Ti4NiCu [P4/mmm] by r2SCAN → bulk modulus B 141 GPa
ZnCr<sub>5</sub>V<sub>6</sub> [Immm] by PBEsol → bulk modulus B 223 GPa
AlGaZr [Pmma] by PET-MAD-S 1.6 (machine-learned potential) (remark: doubtful: it relaxed to a cell whose proportions differ from the given one's by over 8%) → bulk modulus B 106 GPa
Al<sub>9</sub>NiLa [P6<sub>3</sub>/mmc] by r2SCAN → bulk modulus B 87 GPa
ZnAuLa [P-6m2] by r2SCAN → bulk modulus B 71 GPa
YLa<sub>3</sub>Ca<sub>3</sub>S<sub>8</sub> [R-3m] by r2SCAN+rVV10 → bulk modulus B 63 GPa
Cd4As5P3 [P2] by r2SCAN → bulk modulus B 47 GPa
Al7P5Se3 [P3m1] by r2SCAN+rVV10 → bulk modulus B 69 GPa
vanadium disilicide (VSi<sub>2</sub>) [I4/mmm], constrained to the VGe<sub>2</sub> lattice by HSE06 → bulk modulus B 99 GPa [expt.: unstrained VSi2 (P6222): bulk modulus = 167.2 GPa (single crystal, Hill average of measured single-crystal elastic constants)]
Mg<sub>3</sub>B<sub>6</sub>C<sub>8</sub> [P2<sub>1</sub>/c] by r2SCAN → bulk modulus B 154 GPa
Sc2MoRu3 [Cmmm] by r2SCAN → bulk modulus B 188 GPa
otavite (cadmium(II) carbonate) by AM05, Reuss's bound, as under hydrostatic pressure → bulk modulus B 91 GPa [expt.: bulk modulus = 97 GPa]